Li2RaGeS4 [I-42m]
functional: r²SCAN
energy above hull (E_hull): 0.0 meV/atom
atomization energy per atom: 3.96 eV/atom
volumetric mass density: 3.88 g/cm3
formation energy E_f calculated with spin–orbit coupling (SOC): -1.416 eV/atom

Zn₄SeS₂Te [I-4], (100) biaxial strain, ε_∥ = +2%, ε_⊥ = 0
functional: r²SCAN
total (electronic + ionic) dielectric constant: 10

RbHoMgCl₆ [P-31c]
functional: r²SCAN+rVV10
conduction-band effective mass: 3.30 m_0

La2SnSe4 [C2/m]
functional: r²SCAN+rVV10
remark: without LO-TO splitting
highest Γ-point phonon frequency: 175 cm-1

Zr₂Fe [I4/mmm]
functional: MACE-MPA-0 (machine-learned potential)
ΔH_f: -0.1 eV/atom

Zr4NbNi5Sn5 [R3m], Cd substituting for Sn (site 5 of 5), 1 in 15
functional: HSE06
DOS near E_F (about ±0.4 eV): 0.162 states/eV per atom

KTlO₂ [R-3m], free holes
functional: r²SCAN+SOC
remark: The undoped crystal's own electrons and holes change the coefficient by 10 μV/K or more up to 10¹⁸ per cm³ at 900 K, and the second set's often at heavier doping and lower temperature too. Those values hang on the gap, and on giving electrons and holes the same relaxation time. r2SCAN usually makes a gap too narrow. HSE06 gives these bands a gap of 2.04 eV
max. power factor/τ (T = 300 K): 41 ×10¹⁰ W/(m K² s)
max. power factor/τ (T = 600 K): 59 ×10¹⁰ W/(m K² s)
max. power factor/τ (T = 900 K): 62 ×10¹⁰ W/(m K² s)

Ti₆IrSb [Pm-3]
functional: r²SCAN
distance between nearest titanium atoms: 2.42 Å
shortest Ti–Ir bond length: 2.82 Å
shortest Ti–Sb bond length: 2.88 Å

CsUBS₄ [P2₁/m]
functional: r²SCAN
energy above hull (E_hull): 0.0 meV/atom
atomization energy per atom: 4.83 eV/atom
volumetric mass density: 4.91 g/cm3
formation energy E_f calculated with spin–orbit coupling (SOC): -1.374 eV/atom

HgSnS [P2₁/m], (10-1) slab
functional: r²SCAN+rVV10
surface ionization potential (IP): 4.3 eV

Mn₂CoNi [P4/mmm]
functional: r²SCAN
σ_abs/V for a small spherical nanoparticle in water at λ = 400–700 nm: 12 μm²/μm³
σ_abs/V for a small spherical nanoparticle in water at λ = 700–1350 nm: 5.6 μm²/μm³

ScRuAl₅ [P4/mmm]
functional: HSE06
calculated band-gap energy: 0.0 eV

Ni₂CuIn₃ [P-3m1]
functional: mBEEF
mean atomic volume: 15 Å³/atom

ErNiGe₃ [Cmmm]
functional: r²SCAN
erbium 5d density of states at the Fermi energy per eV per erbium atom: 0.41
nickel 3d density of states at the Fermi energy per eV per nickel atom: 0.27
germanium 4s density of states at the Fermi energy per eV per germanium atom: 0.023
germanium 4p density of states at the Fermi energy per eV per germanium atom: 0.14

LaIn₃ [Pm-3m]
functional: r²SCAN+rVV10
v_L: 3.64 km/s
transverse sound velocity: 2.04 km/s
Debye temperature: 227 K
observed: Debye temperature = 194 K (calorimetric, specific heat at 1.5-4.2 K)

C₁₄H₁₈F₄I₂N₂S₂ [P-1]
functional: r²SCAN+rVV10
energy above hull (E_hull): 273 meV/atom
atomization energy per atom: 4.34 eV/atom
volumetric mass density: 2.26 g/cm3
formation energy E_f calculated with spin–orbit coupling (SOC): -0.243 eV/atom

amorphous 62Nb₂O₅·38La₂O₃
functional: r²SCAN+rVV10
remark: a learned potential made the glass; this method failed its lab check; its conductivities tend to be low
κ_AF(300 K): 0.702 W/mK
heat diffusivity at room temperature: 0.320 mm²/s

moganite (SiO2) [C2/c]
functional: r²SCAN
√⟨u_a²⟩ of Si at 298 K: 0.076 Å
√⟨u_b²⟩ of Si at 298 K: 0.080 Å
root-mean-square displacement of silicon along the c axis at 298 K: 0.078 Å
√⟨u_a²⟩ of O at 298 K: 0.105 Å
√⟨u_b²⟩ of O at 298 K: 0.107 Å
root-mean-square displacement of oxygen along the c axis at 298 K: 0.108 Å

Zr₃SnO₈ [P-43m]
functional: r²SCAN
remark: signs depend on the cell's orientation
ionic part of the EO coefficient r41: 2.34 pm/V

Li₂GaScO₄ [P2/m]
functional: HSE06
calculated band-gap energy: 5.7 eV

Sc₄MgZnGa₂ [R-3m]
functional: r²SCAN
mean Sc Bader volume: 13.1 Å^3
mean Mg Bader volume: 8.8 Å^3
mean Zn Bader volume: 24.8 Å^3
mean Ga Bader volume: 34.2 Å^3

Ba₂IrSi [R3m]
functional: r²SCAN+rVV10
B_0: 25 GPa

MgCd₂Zn₂O₅ [R3m], +2% biaxial strain parallel to (10-10)
functional: r²SCAN+rVV10
strain energy E_s: 5.405 meV/atom
avg. in-plane stress (+ = tension): 3.280 GPa

Fe₄RhPd [F-43m]
functional: r²SCAN
Fe atomic magnetic moment μ(Fe): 2.90 μ_B
Rh atomic magnetic moment μ(Rh): 0.81 μ_B
Pd atomic magnetic moment μ(Pd): 0.33 μ_B

NaAlGe₃ [Pnma]
functional: HSE06+D3
net magnetic moment μ: 0.0 μB per atom

ZrTiIr [Imma]
functional: r²SCAN
DOS near E_F (about ±0.2 eV): 0.710 states/eV per atom

Mg₂PtZn [I-4m2]
functional: r²SCAN
ω_p: 6.36 eV
√⟨v_F²⟩: 10.1 ×10⁵ m/s
ρ_0λ product: 12.6 ×10⁻¹⁶ Ω m²
ω_p,min: 5.36 eV
maximum Drude plasma frequency: 6.81 eV
ρλ product along the best axis: 11.6 ×10⁻¹⁶ Ω m²

CH₄N₆ [P2₁/c]
functional: r²SCAN+rVV10
B_0: 20 GPa

CuH₁₀C₁₀P₂O₂I [C2]
functional: r²SCAN
powder d_eff: 3.66 pm/V
largest nonlinear optical coefficient d with fundamental and second harmonic polarised in the same direction: 6.00 pm/V
Miller's delta: 0.228 pm/V

Zr₂Co₂In [P4/mbm]
functional: r²SCAN
remark: metallic, and in good metals electrons carry most of the heat
B/G ratio: 2.00
longitudinal wave speed c_L: 5.07 km/s
v_t: 2.78 km/s
mean sound velocity v_m: 3.10 km/s
Debye temperature: 356 K
lower limit of lattice thermal conductivity: 0.88 W/mK

CaCrF₅ [C2/c], temperature: 300 K
functional: r²SCAN+U
frequency below which phonons contribute 50% of κ_L in 100 nm grains: 97 cm-1
frequency below which phonons contribute 90% of κ_L in 100 nm grains: 375 cm-1

ordered BaSe₀.₈Te₀.₂ [I4/m]
functional: PBEsol
hole conductivity effective mass (directional harmonic mean): 0.423 m_0